Formula; Space group; Case; Functional; Remark; Result; measured
Bi2Te3; C2/m; Pb on Bi's site, site 4i at 0.23 0 0.69; r2SCAN+rVV10 with HSE06 band edges; -; "transition level above valence band (+1/-1) 0.33 eV; transition level below conduction band (+1/-1) 0.21 eV"; -
Ga2MgSe4; Fd-3m, cubic; lattice fixed to that of MgSc2Se4; HSE06; -; calculated band gap 1.19 eV; unstrained Ga2MgSe4 (defect chalcopyrite-like, tetragonal, I-4): band gap = 2.96 eV (powder, 300 K, UV-Vis-NIR diffuse reflectance)
Pnma FeB (210) on F-43m InP (100); -; -; r2SCAN+rVV10; -; shortest distance across 1.94 Å; -
SrCl2O6; Fdd2, orthorhombic; holes; r2SCAN + spin-orbit coupling; The holes are so heavy that they may hop rather than move in bands, which the calculation assumes; "Seebeck coefficient at 600 K (doping 1e+18 per cm³) 833 μV/K; Seebeck coefficient at 600 K (doping 1e+19 per cm³) 635 μV/K; Seebeck coefficient at 600 K (doping 1e+20 per cm³) 436 μV/K; Seebeck coefficient at 600 K (doping 1e+21 per cm³) 237 μV/K"; -
Y2SiTe; R-3m; -; r2SCAN; -; magnetic moment 0.00 μB per atom; -
Ga2Sc; Cmmm, orthorhombic; -; r2SCAN; -; "nearest neighbours (Ga–Ga) 2.74 Å; nearest neighbours (Sc–Ga) 2.80 Å"; -
SnMgN2; Pna21, orthorhombic; -; r2SCAN; -; "largest shear thickness coupling k2 9.1 %; largest clamped film e31f 1.06 C/m²; largest harvesting figure 11.3 GPa"; -
InAu4MgSc2; R-3m, rhombohedral; -; r2SCAN; -; "interband ε2 (3 eV) 11; interband ε2 (5 eV) 8.0"; -
Sn7Ge4Si; P3m1, trigonal; -; v2-sregTM; -; density of states within about 0.4 eV of the Fermi level 0.109 states/eV per atom; -
HfSrSb2(10-14) surface; R-3m, rhombohedral; terminated by Sb over SrHf; r2SCAN+rVV10; -; outer atoms move out from slab middle (Sb) 0.11 Å; -
Bi3Pt2Fe2Zr4Sb; C2, monoclinic; -; r2SCAN; -; lowest optical phonon at the zone centre (negative if imaginary) 77.04 cm⁻¹; -
V3OF11; P1, triclinic; -; r2SCAN+U+rVV10; -; magnetic moment 0.13 μB per atom; -